Simulation summary

At the DFT (r2SCAN) level, the (11-20) surface plane of ordered Cd0.2Hg0.4Zn0.4Se (R3m) (8.4 Å film) shows a surface electron affinity of 4.39 eV.

At the hybrid DFT (HSE06) level, the (001) surface plane of KInS (Cmcm) (9.0 Å film) shows a surface electron affinity of 2.44 eV.

At the r2SCAN+D3(BJ) level, a sheet of Bi2Sb3GaTe9 (Cm) (1 layer) (remark: doubtful) shows a surface electron affinity of 4.67 eV.

According to hybrid DFT (HSE06), the (001) surface plane of MgHf2O5 (Cmcm) (terminated by half a layer of MgO over O, from the bulk band edges) has a surface electron affinity of 0.59 eV.

At the hybrid DFT (HSE06) level, the (121) surface of orthorhombic YFeO3 (Pnma) (ending in O over 2 O, O and O, from the bulk band edges) shows a surface electron affinity of 3.48 eV.

According to hybrid DFT (HSE06), the (01-15) surface plane of delafossite LuAgO2 (terminated by half a layer of Ag over O, from the bulk band edges) has a surface electron affinity of 2.11 eV.

At the hybrid DFT (HSE06) level, the (010) surface of TiGeO4 (Cmmm) (ending in O over TiGeO2, from the bulk band edges) shows a surface electron affinity of 6.15 eV.

According to hybrid DFT (HSE06), the (102) surface plane of monoclinic AgSbS2 (C2/c) (terminated by S over S and Ag2Sb2, from the bulk band edges) has a surface electron affinity of 3.93 eV.

At the r2SCAN+rVV10 level, the (20-1) surface plane of PdSiSe3 (C2/m) (terminated by Se over Pd, from the bulk band edges) shows a surface electron affinity of 4.62 eV.

At the hybrid DFT (HSE06) level, the (101) surface plane of FePdTeO6 (P4_2nm) (terminated by O over Te, O and O, from the bulk band edges) shows a surface electron affinity of 4.89 eV.

According to hybrid DFT (HSE06), the (111) surface plane of cubic double perovskite Ba2MgWO6 (terminated by half a layer of Mg over BaO3, from the bulk band edges) has a surface electron affinity of 0.53 eV.

At the hybrid DFT (HSE06) level, the (01-12) surface of TlBe2(BO3)F2 (R32) (ending in F over Be, from the bulk band edges) shows a surface electron affinity of 1.17 eV.

According to DFT (r2SCAN), the (11-20) surface plane of high quartz (SiO2) (terminated by half a layer of Si over 2 O, from the bulk band edges) has a surface electron affinity of 1.98 eV. As measured, SiO2 (phase not stated) has a surface electron affinity of 0.9 eV.

According to DFT (r2SCAN), the (010) surface of Y2Cu2O5 (Pnma) (ending in Y over 2 O, from the bulk band edges) has a surface electron affinity of 2.74 eV.

According to hybrid DFT (HSE06), the (311) surface plane of rocksalt MnSe (terminated by half a layer of Se over Mn, from the bulk band edges) has a surface electron affinity of 3.31 eV.

According to hybrid DFT (HSE06), the (011) surface of TiSn3O8 (Immm) (ending in 2 O over TiSn, from the bulk band edges) has a surface electron affinity of 5.07 eV.

According to hybrid DFT (HSE06), the (110) surface plane of Sr2PdO3 (Immm) (terminated by half a layer of O over Sr2PdO2, from the bulk band edges) has a surface electron affinity of 3.00 eV.

At the DFT-PBEsol level, the (010) surface plane of ordered Ga0.5Al0.5As0.5Sb0.5 (Pmc2_1) (14.4 Å film) shows a surface electron affinity of 4.34 eV.

According to hybrid DFT (HSE06), the (210) surface plane of altaite (PbTe) (terminated by PbTe over PbTe, from the bulk band edges) has a surface electron affinity of 3.68 eV. When PbTe (Fm-3m) is measured, the surface electron affinity is 4.6 eV (photoemission).

According to r2SCAN+U, the (11-20) surface plane of Bi2NiTiO6 (R3) (terminated by O over half a layer of O and O, from the bulk band edges) has a surface electron affinity of 3.19 eV.

According to hybrid DFT (HSE06), the (111) surface of Bi2Pt2O7 (Fd-3m) (ending in 3 O over BiPt3, from the bulk band edges) has a surface electron affinity of 3.09 eV.

At the DFT (r2SCAN) level, the (11-20) surface plane of phase II CsNO3 (terminated by O over 2 O and Cs3N3O2, from the bulk band edges) shows a surface electron affinity of 2.19 eV.

According to DFT (r2SCAN), the (103) surface plane of ordered Hf0.5Zr0.5O2 (I4_1md) (terminated by 2 O over 2 Hf (out of Hf3Zr), 2 O, 2 O and 2 O, from the bulk band edges) has a surface electron affinity of 3.51 eV.

According to HISS+SOC, the (100) surface plane of RbSr2BiO5 (Immm) (4.2 Å film) has a surface electron affinity of 1.99 eV.

At the hybrid DFT (HSE06) level, the (210) surface plane of Ca2BN2H (Pnma) (terminated by N over H, from the bulk band edges) shows a surface electron affinity of 0.86 eV.

At the r2SCAN+rVV10 level, the (131) surface plane of Sr6Te3SeS2 (C2/m) (terminated by Sr6Te3SeS2 over Sr6Te3SeS2, from the bulk band edges) shows a surface electron affinity of 2.42 eV.

According to DFT (r2SCAN), the (010) surface plane of CuAlSTe (Cc) (15.9 Å film) has a surface electron affinity of 4.16 eV.

According to r2SCAN+rVV10, the (11-20) surface plane of CdInAsS (R3m) (terminated by CdInAsS over CdInAsS, from the bulk band edges) has a surface electron affinity of 4.76 eV.

According to DFT (r2SCAN), the (011) surface plane of AsPO5 (P2_12_12_1) (terminated by O over O, P and 2 O, from the bulk band edges) has a surface electron affinity of 5.71 eV.

At the HSE06+D3 level, a sheet of Po2Bi2S (two layers, parallel, Po over S) shows an electron affinity of 4.32 eV.

According to hybrid DFT (HSE06), the (010) surface plane of BaTi8O16 (P-1) (terminated by half a layer of Ba over 2 O, from the bulk band edges) has a surface electron affinity of 2.67 eV.

According to hybrid DFT (HSE06), the (311) surface plane of Nd2HgO4 (C2/m) (terminated by NdO over O, from the bulk band edges) (remark: 4f levels left out) has a surface electron affinity of 2.00 eV.